r2SCAN gives Nb5Ge3 (space group I4/mcm) (+1% biaxial strain in the (100) plane) a lattice constant c of 12.15 Å, a density of 8.314 g/cm³, a mean distance to the nearest neighbour of 2.638 Å, a shortest distance from Ge to its first shell of neighbours of 2.547 Å, a longest distance from Ge to its first shell of neighbours of 3.037 Å and a strain normal to the (100) plane of -0.595 %. In experiments on unstrained Nb5Ge3 (W5Si3 type, I4/mcm), the density is 8.55 g/cm³ (X-ray density). In experiments on unstrained Nb5Ge3 (tetragonal, I4/mcm), a = 10.165, c = 5.135 Å (X-ray diffraction).
HSE06+D3 gives As₂SSe₂ (space group R-3m) (ε_[11-20] = +1.2%, uniaxial) a lattice constant c of 27.72 Å, a density of 5.133 g/cm³, a mean distance to the nearest neighbour of 2.600 Å, a shortest distance from Se to its first shell of neighbours of 2.579 Å, a longest distance from Se to its first shell of neighbours of 2.591 Å and a mean transverse strain of -0.337 %.
r2SCAN predicts that TaAu (space group P4/nmm) (ε_[100] = -1.2%, uniaxial) has a lattice constant c of 8.555 Å, a density of 17.91 g/cm³, a mean distance to the nearest neighbour of 2.842 Å, a shortest distance from Au to its first shell of neighbours of 2.842 Å, a longest distance from Au to its first shell of neighbours of 3.004 Å and a mean transverse strain of 0.367 %.
r2SCAN gives BaTi₂TlO₆ (space group Cm) (remark: doubtful) a lattice constant c of 6.433 Å and a mean distance from the Tl site to its 6 nearest neighbours of 2.665 Å.
HSE06 gives Cd₃SbBr₂Cl (space group Pm) (remark: doubtful: two programs disagree under PBEsol) a lattice constant c of 7.688 Å.
r2SCAN predicts that K₂UO₄ (space group I4/mmm) (biaxial ε∥ = +3%, (100) plane) has a lattice constant c of 13.60 Å, a density of 4.827 g/cm³, a mean distance to the nearest neighbour of 2.266 Å, a shortest distance from O to its first shell of neighbours of 1.928 Å, a longest distance from O to its first shell of neighbours of 2.235 Å and a strain normal to the (100) plane of -0.839 %. In the lab, unstrained K2UO4 (tetragonal, I4/mmm) shows a = 4.31, c = 13.09 Å (powder X-ray diffraction).
HSE06 predicts that Ba₂ZnO₃ (space group Immm) (remark: doubtful: two programs disagree under PBEsol) has a lattice constant c of 13.24 Å.
r2SCAN predicts that CdSiP₂ (space group I-42d) (biaxial ε∥ = -1%, (100) plane) has a lattice constant c of 10.38 Å, a density of 3.997 g/cm³, a mean distance to the nearest neighbour of 2.326 Å, a shortest distance from Cd to its first shell of neighbours of 2.558 Å, a longest distance from Cd to its first shell of neighbours of 2.561 Å and a strain normal to the (100) plane of 0.989 %. As measured, unstrained CdSiP2 (I-42d) has a = 5.68, c = 10.44 Å. As measured, unstrained CdSiP2 (chalcopyrite, I-42d) has a density of 4 g/cm³.
PBEsol gives KSmO₂ (space group R-3m) (ε_[11-20] = +1.5%, uniaxial) a lattice constant c of 18.35 Å, a density of 5.509 g/cm³, a mean distance to the nearest neighbour of 2.448 Å, a shortest distance from K to its first shell of neighbours of 2.787 Å, a longest distance from K to its first shell of neighbours of 2.810 Å and a mean transverse strain of -0.378 %. Measurements on unstrained KSmO2 (α-NaFeO2 type, R-3m) find a = 3.55, c = 18.55 Å (X-ray powder diffraction) and a density of 5.43 g/cm³ (powder, directly measured, not X-ray density).
r2SCAN predicts that NaIO3 (space group R3m) (remark: doubtful: two programs disagree under PBEsol) has a lattice constant c of 8.576 Å.
r2SCAN predicts that CaBaTi2O6 (space group Amm2) (remark: doubtful: two programs disagree under PBEsol) has a lattice constant c of 8.511 Å.